## SbTaO4 [Pnna]
HSE06 results
lattice constant a: 5.557 Å
b: 11.88 Å
unit-cell parameter c: 4.977 Å
measured: a = 5.542, b = 11.78, c = 4.916 Å (diffraction, on the paper's own axes)

## Ti2NAs [P63/mmc]
PET-OMat-S (machine-learned potential) results
volume per atom: 13 Å3/atom

## manganocolumbite (Nb2MnO6), oxygen interstitial (O(i))
r2SCAN+U results
binding energy of an extra oxygen atom to the host lattice: -1.47 eV
lattice volume expansion due to a single oxygen interstitial: 7.2 Å³
change in the cell's net magnetic moment due to a single oxygen interstitial: 0.00 μB
magnitude of the volume change on inserting one O atom: 7.24 Å³

## ordered AlP0.4Sb0.6 (100) [Imm2], 6.2 Å film
LDA results
remark: doubtful: it includes the strain energy of another functional's geometry
γ_surf: 0.9 J m⁻²

## lead telluride PbTe2 [I4/mcm]
HSE06 results
density of states N(E) averaged over approximately E_F ± 0.2 eV: 0.033 states/eV per atom

## double perovskite IrNiLa2O6
r2SCAN+U results
zz component of the La electric-field-gradient tensor in its principal axis system: -9.76 ×10²¹ V/m²
asymmetry parameter of the electric field gradient at La: 0.66
magnitude of the La quadrupole coupling constant: 48.6 MHz
maximum lanthanum nuclear quadrupole resonance (NQR) frequency: 9.93 MHz
zz component of the Ni electric-field-gradient tensor in its principal axis system: 2.03 ×10²¹ V/m²
asymmetry parameter of the electric field gradient at Ni: 0.61

## Os3Sc3Ge2B (001) [Pnma]
r2SCAN results
γ_surf: 1.9 J m⁻²

## non-crystalline 34.8TiO2-16.8La2O3-12.3Nb2O5-36.1TeO2 (mol%)
r2SCAN with HSE06's shift results
remark: a learned potential made the glass
calculated optical band gap (Tauc): 3.887 eV
index of refraction at 633 nm: 2.177

## tolovkite (IrSbS) [P213]
PBEsol results
wavenumber of the lowest-lying optical phonon at the Brillouin zone centre (negative if imaginary): 105.6 cm^-1
orientationally averaged electronic relative permittivity ε_r,∞: 16.71
n_∞ (orientational average): 4.088
refractive index difference n_e − n_o: 0.000

## Sn7Cs8TeI8O48 [C2]
r2SCAN results
bulk elastic modulus: 49 GPa

## barium rhenium oxide BaReO4 [I41/a]
HSE06 results
largest absolute integrated magnetization in any Re atomic sphere: 0.33 μB

## lanthanum cerium copper nitride LaCe2CuN4 [Cmcm]
r2SCAN + spin-orbit coupling results
energy separation of the spin-split valence bands: 0.00 meV
spin-splitting parameter α of the valence band: 0.00 eV Å
spin splitting of the conduction band: 0.00 meV
spin-splitting coefficient α_CB: 0.00 eV Å